DFT results

According to r²SCAN, Ta<sub>3</sub>As (space group Pm-3n) has a theoretical density of 15.20 g/cm3, an average nearest-neighbor distance of 2.641 Å, a length of lattice vector a of 5.130 Å and a mean distance d<sub>avg</sub> of the 14 nearest atoms from the Ta site of 2.981 Å.
According to r2SCAN+U, MnTaO<sub>5</sub> (space group Pnma) has a theoretical density of 4.70 g/cm3.
According to HSE06, CdSiO<sub>3</sub> (cadmium metasilicate) (space group R-3) has a theoretical density of 6.036 g/cm3, an average nearest-neighbor distance of 1.865 Å, a length of lattice vector a of 4.878 Å, a c of 15.10 Å and a mean distance d<sub>avg</sub> of the 6 nearest atoms from the Si site of 1.802 Å. As measured, CdSiO3 (orthorhombic) has a density of 4.93 g/cm³ (298 K).
At the r2SCAN+D4 level, GeSiAs (space group R-3m) shows a theoretical density of 4.25 g/cm3.
At the r²SCAN level, KGaSiS<sub>4</sub> (space group I-4) shows a theoretical density of 2.521 g/cm3, an average nearest-neighbor distance of 2.294 Å, a length of lattice vector a of 6.518 Å, a c of 8.222 Å and a mean distance d<sub>avg</sub> of the 4 nearest atoms from the Si site of 2.136 Å.
At the PBEsol level, BeSn<sub>2</sub>HgSe<sub>4</sub> (space group P2/m) shows a theoretical density of 7.059 g/cm3, an average nearest-neighbor distance of 2.669 Å, a length of lattice vector a of 6.708 Å, a lattice constant b of 4.027 Å, a c of 7.009 Å and a β (conventional cell) of 108.6 °.
According to r2SCAN+rVV10, Ag2CdGeSe4 (space group P-42m) has a theoretical density of 5.71 g/cm3, an energy relative to competing phases of 40 meV atom⁻¹ and a crystal binding energy relative to isolated atoms of 3.13 eV/atom.
According to r²SCAN, IrNi (space group R-3m) has a theoretical density of 16.50 g/cm3, an average nearest-neighbor distance of 2.572 Å, a length of lattice vector a of 2.658 Å, a c of 12.38 Å and a mean distance d<sub>avg</sub> of the 12 nearest atoms from the Ni site of 2.615 Å.
At the r²SCAN level, MgZnAsH (space group R-3m) shows a theoretical density of 4.472 g/cm3, an average nearest-neighbor distance of 2.094 Å, a length of lattice vector a of 4.044 Å, a c of 26.05 Å and a mean distance d<sub>avg</sub> of the 6 nearest atoms from the Mg site of 2.597 Å.
At the r²SCAN level, HfGe<sub>3</sub>Si<sub>2</sub>N<sub>8</sub> (space group R3m) shows a theoretical density of 6.708 g/cm3, an average nearest-neighbor distance of 1.886 Å, a length of lattice vector a of 5.841 Å, a c of 14.19 Å and a mean distance d<sub>avg</sub> of the 4 nearest atoms from the Hf site of 1.989 Å.
At the r²SCAN level, Co<sub>58</sub>Mn<sub>9</sub>B<sub>33</sub> amorphous alloy (remark: a learned potential made the glass) shows a density (d) of 7.715 g/cm3, a mean coordination number ⟨r⟩ of 11.785, an average bond length of 2.346 Å and a formation energy per atom of -0.066 eV/atom.
According to r2SCAN+rVV10, double perovskite Ba2MgWO6 (space group Fm-3m) has a theoretical density of 7.28 g/cm3, an energy relative to competing phases of -63 meV atom⁻¹ and a crystal binding energy relative to isolated atoms of 6.26 eV/atom.
At the r²SCAN level, Gd<sub>3</sub>Pt (space group Pnma) shows a theoretical density of 9.58 g/cm3, an energy relative to competing phases of 19 meV atom⁻¹, a crystal binding energy relative to isolated atoms of 5.13 eV/atom and a DOS(E<sub>F</sub>) of 0.86 per eV per atom.
According to r²SCAN, CoPd<sub>3</sub>Zn<sub>4</sub> (space group Im-3m) (non-spin-polarized) has a theoretical density of 9.98 g/cm3, a crystal binding energy relative to isolated atoms of 3.24 eV/atom and a DOS(E<sub>F</sub>) of 0.262 per eV per atom.
At the r2SCAN+rVV10 level, a-(In<sub>2</sub>O<sub>3</sub>)<sub>0.681</sub>(MgO)<sub>0.319</sub> (remark: a learned potential made the glass) shows a mass per unit volume of 6.40 g/cm3.
According to r²SCAN, BaCdO2 (space group R-3m) has a theoretical density of 7.057 g/cm3, an average nearest-neighbor distance of 2.501 Å, a length of lattice vector a of 3.645 Å, a c of 17.28 Å and a mean distance d<sub>avg</sub> of the 6 nearest atoms from the Ba site of 2.663 Å.
According to r2SCAN+rVV10, Sn<sub>2</sub>NbTe<sub>6</sub> (space group P2) (non-spin-polarized) has a theoretical density of 6.59 g/cm3, a crystal binding energy relative to isolated atoms of 3.49 eV/atom and a DOS(E<sub>F</sub>) of 0.319 per eV per atom.
According to r²SCAN, Fe<sub>60</sub>Ni<sub>12</sub>B<sub>28</sub> amorphous alloy (remark: a learned potential made the glass) has a mass per unit volume of 7.34 g/cm3.
According to r²SCAN, hexagonal C40 titanium disilicide has a theoretical density of 4.120 g/cm3, an average nearest-neighbor distance of 2.564 Å, a length of lattice vector a of 4.705 Å, a c of 6.562 Å and a mean distance d<sub>avg</sub> of the 10 nearest atoms from the Ti site of 2.664 Å. In the lab, TiSi2 (P6422) shows a = 4.69, c = 6.49 Å (film, Bragg-Brentano X-ray diffraction). In the lab, TiSi2 (orthorhombic, pseudo-tetragonal) shows a density of 3.85 g/cm³ (X-ray density).
At the r2SCAN+rVV10 level, Hf<sub>3</sub>Te<sub>2</sub>Se<sub>4</sub> (space group P31m) shows a theoretical density of 7.46 g/cm3, an energy relative to competing phases of 9 meV atom⁻¹ and a crystal binding energy relative to isolated atoms of 5.33 eV/atom.
According to r2SCAN+U, KAgNiF<sub>6</sub> (space group F-43m) has a theoretical density of 4.06 g/cm3 and an energy relative to competing phases of 57 meV atom⁻¹.
According to r²SCAN, Co<sub>2</sub>NiSb<sub>3</sub> (space group P6<sub>3</sub>/mcm) has a theoretical density of 8.94 g/cm3, an energy relative to competing phases of 47 meV atom⁻¹, a crystal binding energy relative to isolated atoms of 3.70 eV/atom and a DOS(E<sub>F</sub>) of 0.44 per eV per atom.
According to r²SCAN, TiW (space group Cmmm) has a theoretical density of 12.02 g/cm3, an energy relative to competing phases of 68 meV atom⁻¹ and a crystal binding energy relative to isolated atoms of 6.31 eV/atom.
At the r2SCAN+rVV10 level, amorphous Sb27Ge23Te26Se24 (remark: a learned potential made the glass) shows a density (d) of 5.479 g/cm3, an E of 26.202 GPa, a mean coordination number ⟨r⟩ of 2.800, an average bond length of 2.706 Å and a formation energy per atom of -0.038 eV/atom.
At the r2SCAN+rVV10 level, Sr<sub>2</sub>ZnO<sub>2</sub>(SeO<sub>4</sub>) (space group Pca2<sub>1</sub>) shows a theoretical density of 4.62 g/cm3, an energy relative to competing phases of 36 meV atom⁻¹ and a crystal binding energy relative to isolated atoms of 4.61 eV/atom.
At the r²SCAN level, Sc<sub>3</sub>Cu<sub>4</sub>Ga<sub>4</sub> (space group Immm) shows a theoretical density of 6.29 g/cm3.
According to PBEsol, MgFeGa (space group I4mm) (remark: not the ground state) has a theoretical density of 5.791 g/cm3, an average nearest-neighbor distance of 2.501 Å, a length of lattice vector a of 3.020 Å, a c of 9.423 Å and a mean distance d<sub>avg</sub> of the 4 nearest atoms from the Fe site of 2.401 Å.
According to r2SCAN+rVV10, Mg<sub>3</sub>O<sub>2</sub>(SeO<sub>3</sub>) (space group P-1) has a theoretical density of 4.07 g/cm3, an energy relative to competing phases of 90 meV atom⁻¹ and a crystal binding energy relative to isolated atoms of 4.76 eV/atom.
According to r²SCAN, Cu<sub>3</sub>Mo<sub>2</sub>O<sub>9</sub> (space group Pnma) has a theoretical density of 4.51 g/cm3, an energy relative to competing phases of 10 meV atom⁻¹ and a crystal binding energy relative to isolated atoms of 4.98 eV/atom.
According to r²SCAN, YCo<sub>5</sub> (space group P6/mmm) has a theoretical density of 7.71 g/cm3, an energy relative to competing phases of 24 meV atom⁻¹ and a crystal binding energy relative to isolated atoms of 4.70 eV/atom. Experimentally, YCo5 (P6/mmm) has a density of 7.618 g/cm³ (CaCu5 type, X-ray density).
At the r²SCAN level, LaN (space group P63/mmc) shows a theoretical density of 7.11 g/cm3 and a crystal binding energy relative to isolated atoms of 5.84 eV/atom. Experimentally, LaN (Fm-3m) has a density of 6.85 g/cm³ and a cohesive energy of 6.26 eV per atom.
At the r2SCAN+U+rVV10 level, O3-cobalt dioxide shows a theoretical density of 5.07 g/cm3 and an energy relative to competing phases of 200 meV atom⁻¹.